Calculated properties

We ran GGA-PBEsol on SrWO4 [P2/c] (+3% uniaxial strain along [001]) and found that its computed smallest direct gap is 3.274 eV.
We ran DD-RSH-CAM on BiSeI [#11] and found that its computed smallest direct gap is 2.174 eV. Experiment gives BiSeI (Pnma) a smallest direct gap of 1.39 eV (film, room-temperature photoluminescence peak).
When ZrSn3SSe7 [#156] is calculated with HSE06+D3, the computed smallest direct gap is 1.681 eV.
We ran r²SCAN+rVV10 on RhTeBr [#156] and found that its computed smallest direct gap is 1.406 eV.
When SnSc2Se2Te2 [Imm2] is calculated with GGA-PBEsol (remark: doubtful: the gap is so narrow that the bands may be crossed or inverted), the computed smallest direct gap is 0.449 eV.
When GaAl3P2Sb2 [#115] (-1% uniaxial strain parallel to [001]) is calculated with DSH, the computed smallest direct gap is 1.585 eV.
We ran HSE06 hybrid DFT on ordered In0.8Ga0.2P [#160] and found that its computed smallest direct gap is 1.260 eV and its mh* (harmonic average over directions) is 0.195 m_0. In experiments on In0.8Ga0.2P (alloy, F-43m), the band gap is 1.54 eV (single crystal, 300 K, direct, absorption).
We ran evGW@r²SCAN on KTlCl4 [I41/a] (+4.5% biaxial strain in the (100) plane, other dimensions held) and found that its computed smallest direct gap is 6.246 eV.